{"formula": "cubic IrPSe", "sg": "#198", "xc": "r2SCAN+rVV10, harmonic", "upper-to-lower edge frequency ratio of the lowest phonon band gap (r2SCAN, 1 if no gap)": 1.04, "zero-point energy (ZPE) calculated with r2SCAN [meV per atom]": 47.8, "vibrational entropy S_vib at 298 K (r2SCAN) [J/(mol K)]": 72.0}
{"formula": "orthorhombic AuCsK₃Sb", "sg": "#63", "case": "element: Cs", "xc": "a learned potential, harmonic, at constant volume, on a structure that the potential relaxed and DFT didn't", "harmonic vibrational heat capacity at T = 298 K using a machine-learning force field (MLFF) [J/(mol K)]": 147.6}
{"formula": "orthorhombic Cs₂F₅Mn", "sg": "#36", "xc": "PET-OMat, harmonic (on a structure that the potential relaxed and DFT didn't)", "upper-to-lower edge frequency ratio of the lowest phonon band gap (machine-learning potential, 1 if no gap)": 1.13, "vibrational zero-point energy calculated with a machine learning force field [meV per atom]": 37.1, "vibrational contribution to the entropy at T = 298 K (ML potential) [J/(mol K)]": 284.8, "harmonic vibrational heat capacity at T = 298 K using a machine-learning force field (MLFF) [J/(mol K)]": 179.2}
{"formula": "Al4P3As", "sg": "P-4m2", "xc": "PET-OMAD-S (machine-learned potential)", "softest optical mode frequency at q = 0 (negative if unstable) [1/cm]": 89.28, "average linear CTE at 300 K [ppm/°C]": 3.180, "Grüneisen parameter at 300 K": 0.452, "isobaric heat capacity at 300 K [J/(mol K)]": 169.04, "standard entropy at 298.15 K [J/(mol K)]": 185.52}
{"formula": "B20 RuSi", "xc": "PET-OMAD-S (machine-learned potential)", "softest optical mode frequency at q = 0 (negative if unstable) [1/cm]": 138.1, "average linear CTE at 300 K [ppm/°C]": 5.651, "Grüneisen parameter at 300 K": 1.212, "isobaric heat capacity at 300 K [J/(mol K)]": 43.88, "standard entropy at 298.15 K [J/(mol K)]": 48.26}
{"formula": "rock-salt SrTe", "xc": "PET-OMAD-S (machine-learned potential)", "average linear CTE at 300 K [ppm/°C]": 14.05, "Grüneisen parameter at 300 K": 1.233, "isobaric heat capacity at 300 K [J/(mol K)]": 49.70, "standard entropy at 298.15 K [J/(mol K)]": 92.12}
{"formula": "bartelkeite (PbFeGe₃O₇(OH)₂·H₂O)", "xc": "harmonic phonons (r2SCAN+U, with PBEsol+U's Born charges)", "centroid of the r2SCAN+U phonon DOS [1/cm]": 652, "upper limit of the r²SCAN+U phonon spectrum [1/cm]": 3523, "phonon zero-point energy E_ZP from r2SCAN with a Hubbard U correction [meV per atom]": 121.2, "harmonic isochoric heat capacity at 298 K from r2SCAN with a Hubbard U correction [J/(mol K)]": 306}
{"formula": "tetragonal Al₂AsGaSb₂", "sg": "#119", "xc": "PET-OMAD-S (machine-learned potential)", "softest optical mode frequency at q = 0 (negative if unstable) [1/cm]": 56.42, "average linear CTE at 300 K [ppm/°C]": 4.913, "Grüneisen parameter at 300 K": 0.563, "isobaric heat capacity at 300 K [J/(mol K)]": 138.24, "standard entropy at 298.15 K [J/(mol K)]": 201.54}
{"formula": "tetragonal CoLiP", "sg": "#129", "xc": "a learned potential, harmonic, at constant volume, on a structure that the potential relaxed and DFT didn't", "harmonic vibrational heat capacity at T = 298 K using a machine-learning force field (MLFF) [J/(mol K)]": 63.6}
{"formula": "tetragonal B₂BeCuMo", "sg": "#119", "xc": "PBEsol, harmonic", "ω_upper/ω_lower for the first phonon band gap (PBEsol, 1 if none)": 1.24, "ZPE (PBEsol) [meV per atom]": 75.2, "harmonic lattice entropy at 298 K from PBEsol phonons [J/(mol K)]": 82.0}
{"formula": "tetragonal BBe₂N₄P", "sg": "#82", "xc": "PBEsol, harmonic, at constant volume", "harmonic lattice specific heat at 298 K computed with the PBEsol functional [J/(mol K)]": 88.8}
{"formula": "K2PtC2", "sg": "P-3m1", "xc": "PET-OMAD-S (machine-learned potential)", "softest optical mode frequency at q = 0 (negative if unstable) [1/cm]": 50.88, "average linear CTE at 300 K [ppm/°C]": 23.29, "α_⊥c(300 K) [ppm/°C]": 37.00, "linear thermal expansion coefficient parallel to the c axis at 300 K [ppm/°C]": -4.126, "Grüneisen parameter at 300 K": 1.371, "isobaric heat capacity at 300 K [J/(mol K)]": 106.90}
{"formula": "AgAl3", "sg": "Pm-3m", "xc": "PET-OMAD-S (machine-learned potential)", "softest optical mode frequency at q = 0 (negative if unstable) [1/cm]": 114.0, "average linear CTE at 300 K [ppm/°C]": 18.38, "Grüneisen parameter at 300 K": 2.103, "isobaric heat capacity at 300 K [J/(mol K)]": 97.12, "standard entropy at 298.15 K [J/(mol K)]": 137.68}
{"formula": "hexagonal BaBiCaH", "sg": "#187", "case": "element: Ba", "xc": "a learned potential, harmonic, at constant volume, on a structure that the potential relaxed and DFT didn't", "harmonic vibrational heat capacity at T = 298 K using a machine-learning force field (MLFF) [J/(mol K)]": 84.4}
{"formula": "rhombohedral GeS₃Sc", "sg": "#148", "xc": "r2SCAN+rVV10, harmonic, at constant volume", "harmonic heat capacity at 298 K by r2SCAN [J/(mol K)]": 111.0}
{"formula": "trigonal CsCu₃Se₂", "sg": "#164", "case": "element: Cu", "xc": "PBEsol, harmonic", "ω_upper/ω_lower for the first phonon band gap (PBEsol, 1 if none)": 1.05, "ZPE (PBEsol) [meV per atom]": 23.4, "harmonic lattice entropy at 298 K from PBEsol phonons [J/(mol K)]": 267.0, "harmonic lattice specific heat at 298 K computed with the PBEsol functional [J/(mol K)]": 143.4, "mean vibration frequency ⟨ω⟩ of copper atoms with the PBEsol functional [1/cm]": 134, "DFT-PBEsol per-axis ⟨u²⟩^(1/2) of Cu at T = 298 K [Å]": 0.169}
{"formula": "perovskite MoO₃Sr", "sg": "#221", "experiment": "MoO3Sr (Imma): Sommerfeld coefficient = 7.9 mJ/(mol K²) (roughly, from the heat capacity, on single crystals)", "xc": "PBEsol+Gutzwiller", "mass enhancement in the Gutzwiller approximation": 1.07, "electronic specific heat coefficient per formula unit (Gutzwiller approximation) [mJ/(mol K²)]": 5.4, "single-component local moment m_rms of the most magnetic site within the Gutzwiller approximation (GA) [μ_B]": 1.62}
{"formula": "hcp Lu", "experiment": "standard entropy = 12.19 cal/(mol K) (298.15 K, heat-capacity calorimetry)", "xc": "DFT (PBEsol)", "standard entropy at 298.15 K [J/(mol K)]": 50.06}
{"formula": "antiperovskite CCdNi₃", "xc": "DFT (PBEsol)", "softest optical mode frequency at q = 0 (negative if unstable) [1/cm]": 126.8, "average linear CTE at 300 K [ppm/°C]": 9.398, "Grüneisen parameter at 300 K": 1.807, "isobaric heat capacity at 300 K [J/(mol K)]": 111.20, "standard entropy at 298.15 K [J/(mol K)]": 144.20}
{"formula": "monoclinic BO₃Sb", "sg": "#14", "xc": "a learned potential, harmonic, on a structure that the potential relaxed and DFT didn't", "upper-to-lower edge frequency ratio of the lowest phonon band gap (machine-learning potential, 1 if no gap)": 1.11, "vibrational zero-point energy calculated with a machine learning force field [meV per atom]": 95.9, "vibrational contribution to the entropy at T = 298 K (ML potential) [J/(mol K)]": 92.5}
{"formula": "monoclinic CsInSnTe₄", "sg": "#3", "case": "element: In", "xc": "PET-OMAD, harmonic (on a structure that the potential relaxed and DFT didn't)", "upper-to-lower edge frequency ratio of the lowest phonon band gap (machine-learning potential, 1 if no gap)": 1.33, "vibrational zero-point energy calculated with a machine learning force field [meV per atom]": 17.1, "vibrational contribution to the entropy at T = 298 K (ML potential) [J/(mol K)]": 357.7, "harmonic vibrational heat capacity at T = 298 K using a machine-learning force field (MLFF) [J/(mol K)]": 170.8, "In phonon band center (MLIP) [1/cm]": 114, "single-axis rms vibrational amplitude of indium at 298 K with a machine learning interatomic potential [Å]": 0.163}
{"formula": "monoclinic I₁₅La₅S₈", "sg": "#8", "xc": "a learned potential, harmonic, at constant volume, on a structure that the potential relaxed and DFT didn't", "harmonic vibrational heat capacity at T = 298 K using a machine-learning force field (MLFF) [J/(mol K)]": 661}
{"formula": "YPtSb", "sg": "F-43m", "xc": "DFT (PBEsol)", "softest optical mode frequency at q = 0 (negative if unstable) [1/cm]": 132.3, "average linear CTE at 300 K [ppm/°C]": 9.508, "Grüneisen parameter at 300 K": 1.833, "isobaric heat capacity at 300 K [J/(mol K)]": 73.20, "standard entropy at 298.15 K [J/(mol K)]": 115.35}
{"formula": "orthorhombic BF₄Li", "sg": "#20", "xc": "a learned potential, harmonic, at constant volume, on a structure that the potential relaxed and DFT didn't", "harmonic vibrational heat capacity at T = 298 K using a machine-learning force field (MLFF) [J/(mol K)]": 100.2}